Simulation summary

- SrCuSb in P-6m2: MACE-MPA-0 (machine-learned potential) modulus of rigidity (Hill average) 29.74 GPa, Young's modulus (Voigt–Reuss–Hill average) 71.97 GPa, c11 106.3 GPa, c12 35.96 GPa, c13 13.92 GPa, c33 57.11 GPa; vs experiment: SrCuSb (P63/mmc): shear modulus = 35 GPa (polycrystal, 99% dense, 295 K, sing-around ultrasonics), Young's modulus = 85 GPa (polycrystal, 99% dense, 295 K, sing-around ultrasonics)